{"formula": "LiBiPb2O6", "sg": "R3", "xc": "PBEsol", "computed bandgap [eV]": 0.82}
{"formula": "MnVO4", "sg": "Cc", "xc": "r²SCAN+U", "computed bandgap [eV]": 0.65}
{"formula": "thortveitite (Sc2Si2O7)", "sg": "C2/m", "case": "(110) surface, 15.2 Å film", "xc": "r2SCAN", "computed bandgap [eV]": 4.67}
{"formula": "A15 Nb3Os", "sg": "Pm-3n", "measured": "band gap 0 eV (a metal, no gap)", "xc": "WC", "computed bandgap [eV]": 0.00}